ordered Sn0.5Si0.5F3 in C2/c, no. 15 | HSE06 | calculated minimum direct band gap 6.38 eV | calculated Eg (with SOC) 6.31 eV | calculated SOC-corrected minimum direct gap 6.31 eV
TiTa5W6 in Immm, no. 71 | r2SCAN | electronic density of states N(EF) with SO coupling 0.91 per eV per atom | cohesive energy with SOC 7.37 eV per atom
Si with an a-Zr0.7Si0.3O2 overlayer | dielectric-dependent PBE0 (remark: a learned potential made the glass; this method failed its lab check) | calculated band-gap energy of the gate insulator 6.225 eV
RbNiIO6 in P312, no. 149 | r2SCAN | electron effective mass 4.70 m_0
V2BC in Amm2, no. 38 | r²SCAN+rVV10 | density of electronic states g(E) within roughly 0.2 eV on either side of the Fermi level 0.482 states/eV per atom | mean Fermi velocity ⟨vF⟩ 4.201 10⁵ m/s
rutile GeO2 in P42/mnm | optB88-vdW | V/N 10.0 A^3/atom; vs measured: volume = 9.26 Å³/atom (diffraction)
α-Al(100)/tetragonal KrF2(112) interface | r²SCAN+rVV10 (remark: this method failed a lab check: work of separation) | ideal work of separation (W_sep) 8.62 J/m^2
YOF in P2_1/c, no. 14, O monovacancy | DD-RSH-CAM (remark: further charges may be stable) | (+2/+1) CTL above the VBM 4.70 eV | (+2/+1) CTL below the CBM 3.91 eV | (+1/0) CTL above the VBM 5.78 eV | donor ionization energy (+1/0) 2.83 eV | acceptor ionization energy (0/-1) 7.66 eV | (0/-1) CTL below the CBM 0.95 eV
8H-SiC in P6_3mc, no. 186, H interstitial defect | HSE06 | (+1/-1) CTL above the VBM 1.79 eV | (+1/-1) CTL below the CBM 0.86 eV
ilmenite NiTiO3 in R-3 | Boltzmann equation in r²SCAN+U | relative contribution of phonon coherences to the lattice thermal conductivity at 300 K (BTE, r2SCAN+U) 4.00 % | mean relative phonon linewidth at 300 K (r2SCAN+U) 2.0 %
SrLaMgTaO6 in Pc, no. 7 | HSE06 | net spin moment 0.00 Bohr magnetons per atom
K2NaH2Cl in P4/mmm, no. 123 | r2SCAN | valence-band separation Ev1 − Ev2 1.90 eV
SrCeAs2 in P6_3/mmc, no. 194 | r²SCAN+rVV10 | electric field gradient Vzz at Sr -3.31 ×10²¹ V/m² | EFG asymmetry parameter η at the Sr site 0.00 | absolute value of the nuclear quadrupole coupling constant of strontium 24.4 MHz | max. NQR freq. (Sr) 4.07 MHz | electric field gradient Vzz at As 2.79 ×10²¹ V/m² | EFG asymmetry parameter η at the As site 0.00
CaSbS2I in C2/m | r²SCAN+rVV10 shifted to the HSE06 gap | calculated absorption onset relative to the band gap 0.05 eV | lowest photon energy with direct absorption coefficient α_dir ≥ 10 μm⁻¹ 3.01 eV | optical absorption coefficient for vertical transitions at a wavelength of 589 nm 2.5 per μm | ideal PCE at 0.5 μm absorber thickness (direct transitions only) 22.1 %
L12 CoPt3, (001)-plane biaxial strain: +3%, cell clamped out of plane | PET-OMat-S (machine-learned potential) | lowest optical phonon frequency at Γ (imaginary shown as negative) 86.24 cm-1
TlMgF3 in Pm-3m, no. 221 | HSE06 | calculated minimum direct band gap 5.37 eV | calculated Eg (with SOC) 5.02 eV | calculated SOC-corrected minimum direct gap 5.16 eV